Simulation summary

Ba2ScAs2 in Ibam
functional: PBEsol
calculated bandgap: 0.00 eV

chalcopyrite ZnGeAs2 in I-42d
functional: OFR2
calculated bandgap: 0.43 eV
expt.: band gap = 1.15 eV

Cu2SnTe4 in I-42m
functional: HSE06
calculated bandgap: 0.00 eV

SrCuMn2F8 in Cmmm
functional: PBEsol
calculated bandgap: 0.00 eV